Calculated properties

compound & space group & case & measured & method & result \\
\hline
Gd3AlC & Pm-3m, no. 221 & - & - & DFT (r2SCAN) & crystal density 7.02 g/cm³; decomposition energy ΔEd (compound minus competing phases) -4 meV per atom; cohesive energy 5.05 eV per atom; electronic density of states at the Fermi level N(EF) 0.08 per eV per atom \\
Hg2SCN & C2/m, no. 12 & - & - & an optimally tuned hybrid (PBE-based, with a spin-orbit correction) & theoretical smallest vertical gap minus fundamental gap at the optimally tuned hybrid level 0.41 eV \\
beta-SrCN2 & R-3m, no. 166 & - & - & DFT (r2SCAN) & crystal density 3.08 g/cm³; decomposition energy ΔEd (compound minus competing phases) -415 meV per atom; cohesive energy 5.73 eV per atom \\
hexagonal close-packed Mg & - & P = 8 GPa & Mg (P63/mmc) at ambient pressure: band gap 0 eV (a metal, no gap) & DFT (PBEsol) & theoretical band-gap energy 0.00 eV \\
HfZrNbS6 & Cm, no. 8 & free-standing 2D crystal, 2-layer & - & PBE+D3(BJ) & energy of cleavage 0.49 J m-2 \\
MgAg4Ga4 & R3c & - & - & DFT (PBE) & magnetic moment per atom 0.00 μB per atom \\
ScGaAl2N4 & P4mm, no. 99 & - & - & MACE-MPA-0+D3(BJ) (machine-learned potential) & VRH shear modulus G 139.5 GPa; modulus of elasticity (Hill average) 345.9 GPa; elastic stiffness c11 447.0 GPa; elastic stiffness c12 58.90 GPa; elastic stiffness c13 160.5 GPa; elastic stiffness c33 336.4 GPa \\
ordered Hf0.5Ti0.5O2 & I4_1/amd, no. 141 & - & - & DFT (PBE) & theoretical direct gap Eg,dir 3.603 eV \\
Ti3O & P6_322, no. 182 & - & - & DFT (r2SCAN) & crystal density 4.89 g/cm³; decomposition energy ΔEd (compound minus competing phases) 11 meV per atom; cohesive energy 5.74 eV per atom; electronic density of states at the Fermi level N(EF) 0.81 per eV per atom \\
hcp Os & - & - & Debye temperature 500 K (0 K) & DFT (PBEsol) & Debye temperature derived from elastic moduli 482.1 K \\
CaNi3O6 & C2/m, no. 12 & - & - & r2SCAN+U & crystal density 4.55 g/cm³; decomposition energy ΔEd (compound minus competing phases) 2 meV per atom \\
CaMgMo2N4 & P-3m1, no. 164 & - & - & DFT (r2SCAN) & crystal density 6.22 g/cm³; decomposition energy ΔEd (compound minus competing phases) 13 meV per atom; cohesive energy 5.34 eV per atom \\
Li13Pb3 & R-3m, no. 166 & - & - & DFT (r2SCAN) & current spin polarisation (positive for majority spin) 0.0 %; ωp,min over all directions 2.78 eV; highest Drude plasma frequency along any direction 4.42 eV; ρλ 19.1 10⁻¹⁶ Ω m²; ρ0λ along the optimal transport axis 15.5 10⁻¹⁶ Ω m²; resistivity times electron mean free path along the axis where the product is largest 36.0 10⁻¹⁶ Ω m² \\
YRh3B2 & P6/mmm, no. 191 & - & - & DFT (r2SCAN) & magnetic moment per atom 0.00 μB per atom \\
rock-salt CaTe & Fm-3m & -2% biaxial strain in the (111) plane & unstrained CaTe (Fm-3m): volume 31.93 Å³/atom (diffraction) & PET-OMAD-S (machine-learned potential) & average volume per atom 30.4 A^3/atom \\
Sc3SnB & Pm-3m, no. 221 & - & - & r2SCAN, from the Fermi surface & average plasma frequency ωp 1.48 eV \\
(CNCl)4(CCl4) & P-4 & - & - & DFT (r2SCAN) & clamped-ion permittivity ε∞ computed with the r2SCAN functional 2.35 \\
α-Ti & P63/mmc & -1.6% biaxial strain in the (0001) plane & - & MEAM (force field) & lowest zone-center optical phonon frequency (negative if imaginary) 165.8 cm^-1 \\
Na2LaBiTe4 & P2/m, no. 10 & - & - & HSE06+D3 & magnetic moment per atom 0.00 μB per atom \\
RbMoO3F & P2/m & - & - & DFT (LDA) & average volume per atom 16.0 A^3/atom \\
BiSbSe2I2 & Pmc2_1, no. 26 & free-standing 2D crystal, 2-layer & - & PBE+D3(BJ) & energy of cleavage 0.62 J m-2 \\
NiCrS2 & R3m, no. 160 & - & - & DFT (r2SCAN) & average volume per atom 15.6 A^3/atom \\
half-Heusler MgCuSb & - & - & - & DFT (LDA) & theoretical band-gap energy 0.00 eV \\
CrAg6Ge6 & P-3m1, no. 164 & - & - & DFT (PBE) & average volume per atom 18.4 A^3/atom \\
ZrTiP2Cl2 & Pm, no. 6 & free-standing 2D crystal, 2-layer & - & r2SCAN+D3(BJ) & energy of cleavage 0.36 J m-2 \\
Lu2AgCuTe4 & P2/m, no. 10 & - & - & DFT (r2SCAN) & electronic contribution to the dielectric constant 9.85 \\
InAlN2 & R3m & +0.8% biaxial strain in the (0001) plane & - & DFT (PBE) & direction-averaged hole mass mh (harmonic mean) 0.339 m_0 \\
Li3Ag2H2 & R-3m & - & - & DFT (r2SCAN) & minimum plasma frequency over polarization directions 1.67 eV; solar absorptance αs (flat surface) 34 %; plasma frequency anisotropy ωp,mid/ωp,max along the principal axes 1 \\
MnMoN2 & R3m, no. 160 & double counting: following, kelvin: 600 & - & PBEsol+DMFT at 600 K & relative DMFT spectral weight of the magnetic ions at the poorer gap edge (taken as 0 for no gap or a gap set by a wide band) 9 % \\
Cu & Fm-3m & +1.6% biaxial strain in the (001) plane, other dimensions held & - & EAM (force field) & E_strain 5.574 meV per atom; average in-plane stress (tensile positive) 4.521 GPa \\
tetragonal BaO2 & I4/mmm, no. 139 & sheared by +4.5% between the [110] and [001] axes & - & DFT (r2SCAN) & average nearest-neighbor distance 1.890 Å; longest center-to-vertex distance in the Ba coordination polyhedron 2.797 Å \\
Hg3TaClF5 & Cm, no. 8 & - & - & r2SCAN+rVV10 & theoretical band-gap energy 0.00 eV \\